Experimentally, CaF2 (Fm-3m) has a linear thermal expansion coefficient of 19 10⁻⁶/K (fluorite, 273 to 373 K), a Grüneisen parameter of 1.83, a heat capacity of 69.3 J/(mol K) (313 K) and a standard entropy of 16.39 cal/(mol K) (fluorite, 298 K). With PET-OMAD-S (machine-learned potential), we obtain for CaF2 (Fm-3m) (started as fluorite) a frequency of the lowest Γ-point optical mode (negative values denote imaginary frequencies) of 250.1 cm^-1, an isotropically averaged linear thermal expansion coefficient (TEC) at 300 K of 19.35 ppm/°C, a Grüneisen parameter at 300 K of 1.767, an isobaric heat capacity at 300 K of 67.83 J/(mol K) and a S at 298.15 K of 69.48 J/(mol K). Calculations on Al3Cu2 (P-3m1, no. 164) with r2SCAN yield a frequency of the lowest Γ-point optical mode (negative values denote imaginary frequencies) of 131.9 cm^-1, an isotropically averaged linear thermal expansion coefficient (TEC) at 300 K of 13.33 ppm/°C, an in-plane (⊥ c) coefficient of linear thermal expansion at 300 K of 14.51 ppm/°C, an αc at 300 K of 10.97 ppm/°C, a Grüneisen parameter at 300 K of 1.820 and an isobaric heat capacity at 300 K of 115.65 J/(mol K). Calculations on AlCdAsS (R3m, no. 160) with PET-OMAD-S (machine-learned potential) yield a frequency of the lowest Γ-point optical mode (negative values denote imaginary frequencies) of 51.99 cm^-1, an isotropically averaged linear thermal expansion coefficient (TEC) at 300 K of 5.224 ppm/°C, a Grüneisen parameter at 300 K of 0.626, an isobaric heat capacity at 300 K of 90.56 J/(mol K) and a S at 298.15 K of 126.96 J/(mol K). Calculations on Ba2NCl (R-3m, no. 166) with PBEsol yield a frequency of the lowest Γ-point optical mode (negative values denote imaginary frequencies) of 66.39 cm^-1, an isotropically averaged linear thermal expansion coefficient (TEC) at 300 K of 15.98 ppm/°C, an in-plane (⊥ c) coefficient of linear thermal expansion at 300 K of 16.53 ppm/°C, an αc at 300 K of 14.88 ppm/°C, a Grüneisen parameter at 300 K of 1.483 and an isobaric heat capacity at 300 K of 97.60 J/(mol K). With PBEsol, we obtain for InPtMg (F-43m, no. 216) a frequency of the lowest Γ-point optical mode (negative values denote imaginary frequencies) of 143.0 cm^-1, an isotropically averaged linear thermal expansion coefficient (TEC) at 300 K of 11.01 ppm/°C, a Grüneisen parameter at 300 K of 1.603, an isobaric heat capacity at 300 K of 73.38 J/(mol K) and a S at 298.15 K of 113.79 J/(mol K). Calculations on GeSi9 (Imm2) with PET-OMAD-S (machine-learned potential) yield a frequency of the lowest Γ-point optical mode (negative values denote imaginary frequencies) of 92.65 cm^-1, an isotropically averaged linear thermal expansion coefficient (TEC) at 300 K of 1.679 ppm/°C, a Grüneisen parameter at 300 K of 0.259, an isobaric heat capacity at 300 K of 203.9 J/(mol K) and a S at 298.15 K of 217.3 J/(mol K). With PET-OMAD-S (machine-learned potential), we obtain for ordered Ge0.5Si0.5O2 (P2/c, no. 13) a frequency of the lowest Γ-point optical mode (negative values denote imaginary frequencies) of 206.2 cm^-1, an isotropically averaged linear thermal expansion coefficient (TEC) at 300 K of 4.945 ppm/°C, a Grüneisen parameter at 300 K of 1.276, an isobaric heat capacity at 300 K of 47.46 J/(mol K) and a S at 298.15 K of 32.37 J/(mol K). With PBEsol, we obtain for Mg2BaO3 (Immm, no. 71) a frequency of the lowest Γ-point optical mode (negative values denote imaginary frequencies) of 104.6 cm^-1, an isotropically averaged linear thermal expansion coefficient (TEC) at 300 K of 11.42 ppm/°C, a Grüneisen parameter at 300 K of 1.544, an isobaric heat capacity at 300 K of 122.70 J/(mol K) and a S at 298.15 K of 124.20 J/(mol K). With PBEsol, we obtain for Al2GaP2As (Imm2, no. 44) a frequency of the lowest Γ-point optical mode (negative values denote imaginary frequencies) of 89.22 cm^-1, an isotropically averaged linear thermal expansion coefficient (TEC) at 300 K of 3.395 ppm/°C, a Grüneisen parameter at 300 K of 0.488, an isobaric heat capacity at 300 K of 129.36 J/(mol K) and a S at 298.15 K of 152.64 J/(mol K). Calculations on Ag2MgSiS4 (I-42m, no. 121) with PET-OMAD-S (machine-learned potential) yield a frequency of the lowest Γ-point optical mode (negative values denote imaginary frequencies) of 53.62 cm^-1, an isotropically averaged linear thermal expansion coefficient (TEC) at 300 K of 8.463 ppm/°C, a Grüneisen parameter at 300 K of 0.944, an isobaric heat capacity at 300 K of 177.84 J/(mol K) and a S at 298.15 K of 256.64 J/(mol K). With PBEsol, we obtain for MgCd2S3 (Immm) a frequency of the lowest Γ-point optical mode (negative values denote imaginary frequencies) of 77.49 cm^-1, an isotropically averaged linear thermal expansion coefficient (TEC) at 300 K of 16.65 ppm/°C, a Grüneisen parameter at 300 K of 2.021, an isobaric heat capacity at 300 K of 145.14 J/(mol K) and a S at 298.15 K of 206.40 J/(mol K). With PET-OMAD-S (machine-learned potential), we obtain for MgScCu2 (P63/mmc) a frequency of the lowest Γ-point optical mode (negative values denote imaginary frequencies) of 98.70 cm^-1, an isotropically averaged linear thermal expansion coefficient (TEC) at 300 K of 15.61 ppm/°C, a Grüneisen parameter at 300 K of 1.647, an isobaric heat capacity at 300 K of 95.64 J/(mol K) and a S at 298.15 K of 129.88 J/(mol K). With PET-OMAD-S (machine-learned potential), we obtain for LaAlGe (I41md) a frequency of the lowest Γ-point optical mode (negative values denote imaginary frequencies) of 57.69 cm^-1, an isotropically averaged linear thermal expansion coefficient (TEC) at 300 K of 16.53 ppm/°C, a Grüneisen parameter at 300 K of 2.124, an isobaric heat capacity at 300 K of 72.45 J/(mol K) and a S at 298.15 K of 108.15 J/(mol K). Calculations on Sc2C3N6 (C2/m, no. 12) with PBEsol yield a frequency of the lowest Γ-point optical mode (negative values denote imaginary frequencies) of 157.4 cm^-1, a one-third of the trace of the high-frequency dielectric tensor of 5.902, an isotropically averaged linear thermal expansion coefficient (TEC) at 300 K of 9.995 ppm/°C, a Grüneisen parameter at 300 K of 1.325, an isobaric heat capacity at 300 K of 178.6 J/(mol K) and a S at 298.15 K of 160.5 J/(mol K). Calculations on TiTaMoAl (F-43m) with PET-OMAD-S (machine-learned potential) yield a frequency of the lowest Γ-point optical mode (negative values denote imaginary frequencies) of 154.2 cm^-1, an isotropically averaged linear thermal expansion coefficient (TEC) at 300 K of 7.601 ppm/°C, a Grüneisen parameter at 300 K of 1.635, an isobaric heat capacity at 300 K of 92.40 J/(mol K) and a S at 298.15 K of 119.32 J/(mol K). In experiments on SiC (4H, P63mc) at ambient pressure, the linear thermal expansion coefficient is 4 10⁻⁶/K, the linear thermal expansion coefficient is 4.2 10⁻⁶/K (in the basal plane), the linear thermal expansion coefficient is 4.68 10⁻⁶/K (along c) and the heat capacity is 27.6 J/(mol K) (298 K). In experiments on SiC (phase not stated) at ambient pressure, the Grüneisen parameter is 0.76 (high-temperature value, thermal expansion). With PET-OMAD-S (machine-learned potential), we obtain for 4H-silicon carbide (SiC) (P6_3mc, no. 186) (at 7.5 GPa) a frequency of the lowest Γ-point optical mode (negative values denote imaginary frequencies) of 184.0 cm^-1, an isotropically averaged linear thermal expansion coefficient (TEC) at 300 K of 1.774 ppm/°C, an in-plane (⊥ c) coefficient of linear thermal expansion at 300 K of 1.418 ppm/°C, an αc at 300 K of 2.488 ppm/°C, a Grüneisen parameter at 300 K of 0.588 and an isobaric heat capacity at 300 K of 26.54 J/(mol K). Calculations on CdBe4S5 (I-4m2, no. 119) with r2SCAN yield a frequency of the lowest Γ-point optical mode (negative values denote imaginary frequencies) of 65.81 cm^-1, an isotropically averaged linear thermal expansion coefficient (TEC) at 300 K of 5.642 ppm/°C, a Grüneisen parameter at 300 K of 0.756, an isobaric heat capacity at 300 K of 195.3 J/(mol K) and a S at 298.15 K of 199.9 J/(mol K). Calculations on LaPtSb (F-43m) with r2SCAN yield a frequency of the lowest Γ-point optical mode (negative values denote imaginary frequencies) of 79.25 cm^-1, an isotropically averaged linear thermal expansion coefficient (TEC) at 300 K of 14.25 ppm/°C, a Grüneisen parameter at 300 K of 2.591, an isobaric heat capacity at 300 K of 75.60 J/(mol K) and a S at 298.15 K of 138.60 J/(mol K). In experiments on TiAl (P4/mmm), the linear thermal expansion coefficient is 11 10⁻⁶/K (296 to 1273 K), the linear thermal expansion coefficient is 10.8 10⁻⁶/K (298 K) and the heat capacity is 49.24 J/(mol K) (298 K). With PBEsol, we obtain for titanium aluminide (TiAl) (P6_3/mmc, no. 194) a frequency of the lowest Γ-point optical mode (negative values denote imaginary frequencies) of 132.4 cm^-1, an isotropically averaged linear thermal expansion coefficient (TEC) at 300 K of 9.871 ppm/°C, an in-plane (⊥ c) coefficient of linear thermal expansion at 300 K of 13.11 ppm/°C, an αc at 300 K of 3.395 ppm/°C, a Grüneisen parameter at 300 K of 1.363 and an isobaric heat capacity at 300 K of 47.50 J/(mol K). With PBEsol, we obtain for silver bismuthate (AgBiO3) (C2/m, no. 12) a frequency of the lowest Γ-point optical mode (negative values denote imaginary frequencies) of 65.24 cm^-1, an isotropically averaged linear thermal expansion coefficient (TEC) at 300 K of 9.208 ppm/°C, a Grüneisen parameter at 300 K of 0.859, an isobaric heat capacity at 300 K of 106.90 J/(mol K) and a S at 298.15 K of 141.25 J/(mol K). With PBEsol, we obtain for titanium orthosilicate (TiSiO4) (P2/c, no. 13) a frequency of the lowest Γ-point optical mode (negative values denote imaginary frequencies) of 183.1 cm^-1, a one-third of the trace of the high-frequency dielectric tensor of 5.794, an isotropically averaged linear thermal expansion coefficient (TEC) at 300 K of 5.019 ppm/°C, a Grüneisen parameter at 300 K of 1.274, an isobaric heat capacity at 300 K of 100.02 J/(mol K) and a S at 298.15 K of 72.00 J/(mol K). When Ca (fcc, Fm-3m) is measured, the linear thermal expansion coefficient is 22 10⁻⁶/K (298 K) and the Grüneisen parameter is 1.09. When Ca (α, Fm-3m) is measured, the linear thermal expansion coefficient is 22.3 10⁻⁶/K (293 to 573 K). When Ca (α, fcc, Fm-3m) is measured, the heat capacity is 25.31 J/(mol K) (298 K). With PBEsol, we obtain for hcp calcium (Ca) (P6_3/mmc, no. 194) a frequency of the lowest Γ-point optical mode (negative values denote imaginary frequencies) of 70.97 cm^-1, an isotropically averaged linear thermal expansion coefficient (TEC) at 300 K of 19.32 ppm/°C, an in-plane (⊥ c) coefficient of linear thermal expansion at 300 K of 19.32 ppm/°C, an αc at 300 K of 19.32 ppm/°C, a Grüneisen parameter at 300 K of 1.022 and an isobaric heat capacity at 300 K of 25.66 J/(mol K). With r2SCAN, we obtain for In3GaAl2P6 (Pmm2) a frequency of the lowest Γ-point optical mode (negative values denote imaginary frequencies) of 57.58 cm^-1, an isotropically averaged linear thermal expansion coefficient (TEC) at 300 K of 4.138 ppm/°C, a Grüneisen parameter at 300 K of 0.619, an isobaric heat capacity at 300 K of 261.8 J/(mol K) and a S at 298.15 K of 325.1 J/(mol K). In experiments on MgSiO3 (I), the standard entropy is 67.77 J/(mol K) (298.15 K). In experiments on MgSiO3 (clinoenstatite), the linear thermal expansion coefficient is 8.2 10⁻⁶/K (mean coefficient). In experiments on MgSiO3 (enstatite, Pbca), the Grüneisen parameter is 1.23 (300 K). In experiments on MgSiO3 (phase not stated), the heat capacity is 81.4 J/(mol K) (295.3 K, sample contained 5.6% Mg2SiO4; corrected for free silica). With PBEsol, we obtain for magnesium metasilicate post-perovskite (MgSiO3) (Cmcm, no. 63) a frequency of the lowest Γ-point optical mode (negative values denote imaginary frequencies) of 208.8 cm^-1, an isotropically averaged linear thermal expansion coefficient (TEC) at 300 K of 8.592 ppm/°C, a Grüneisen parameter at 300 K of 1.649, an isobaric heat capacity at 300 K of 82.65 J/(mol K) and a S at 298.15 K of 57.80 J/(mol K). Calculations on Ru2VZr (P4/mmm, no. 123) with PBEsol yield a frequency of the lowest Γ-point optical mode (negative values denote imaginary frequencies) of 117.4 cm^-1, an isotropically averaged linear thermal expansion coefficient (TEC) at 300 K of 6.476 ppm/°C, a Grüneisen parameter at 300 K of 1.631, an isobaric heat capacity at 300 K of 97.92 J/(mol K) and a S at 298.15 K of 136.28 J/(mol K). With r2SCAN, we obtain for IrNiMg2 (Fm-3m, no. 225) a frequency of the lowest Γ-point optical mode (negative values denote imaginary frequencies) of 152.1 cm^-1, an isotropically averaged linear thermal expansion coefficient (TEC) at 300 K of 11.70 ppm/°C, a Grüneisen parameter at 300 K of 1.704, an isobaric heat capacity at 300 K of 92.64 J/(mol K) and a S at 298.15 K of 116.88 J/(mol K). With r2SCAN, we obtain for Al6PAs4Sb (Pmm2, no. 25) a frequency of the lowest Γ-point optical mode (negative values denote imaginary frequencies) of 59.12 cm^-1, an isotropically averaged linear thermal expansion coefficient (TEC) at 300 K of 3.750 ppm/°C, a Grüneisen parameter at 300 K of 0.541, an isobaric heat capacity at 300 K of 262.8 J/(mol K) and a S at 298.15 K of 326.9 J/(mol K). Calculations on YCN2F (Cmcm) with PET-OMAD-S (machine-learned potential) yield a frequency of the lowest Γ-point optical mode (negative values denote imaginary frequencies) of 130.5 cm^-1, an isotropically averaged linear thermal expansion coefficient (TEC) at 300 K of 10.53 ppm/°C, a Grüneisen parameter at 300 K of 1.047, an isobaric heat capacity at 300 K of 89.50 J/(mol K) and a S at 298.15 K of 89.65 J/(mol K). When Si (Fd-3m) at ambient pressure is measured, the heat capacity is 20 J/(mol K) (300 K). When Si (diamond, Fd-3m) at ambient pressure is measured, the standard entropy is 4.497 cal/(mol K) (298 K). Calculations on silicon-III (Si) (at 4 GPa) with r2SCAN yield a frequency of the lowest Γ-point optical mode (negative values denote imaginary frequencies) of 172.3 cm^-1, an isobaric heat capacity at 300 K of 19.98 J/(mol K) and a S at 298.15 K of 19.70 J/(mol K). Calculations on LiCu2Si (Fm-3m) (at 15 GPa) with PBEsol yield a frequency of the lowest Γ-point optical mode (negative values denote imaginary frequencies) of 182.7 cm^-1, an isotropically averaged linear thermal expansion coefficient (TEC) at 300 K of 10.26 ppm/°C, a Grüneisen parameter at 300 K of 1.702, an isobaric heat capacity at 300 K of 84.68 J/(mol K) and a S at 298.15 K of 92.24 J/(mol K). With PBEsol, we obtain for magnesium tetraphosphide (MgP4) (P2_1/c, no. 14) a frequency of the lowest Γ-point optical mode (negative values denote imaginary frequencies) of 122.8 cm^-1, an isotropically averaged linear thermal expansion coefficient (TEC) at 300 K of 7.540 ppm/°C, a Grüneisen parameter at 300 K of 0.770, an isobaric heat capacity at 300 K of 105.95 J/(mol K) and a S at 298.15 K of 114.45 J/(mol K). Calculations on ordered Mg0.5Cd0.5Se (I-42d, no. 122) with r2SCAN yield a frequency of the lowest Γ-point optical mode (negative values denote imaginary frequencies) of 53.46 cm^-1, an isotropically averaged linear thermal expansion coefficient (TEC) at 300 K of 4.410 ppm/°C, a Grüneisen parameter at 300 K of 0.473, an isobaric heat capacity at 300 K of 47.08 J/(mol K) and a S at 298.15 K of 75.30 J/(mol K).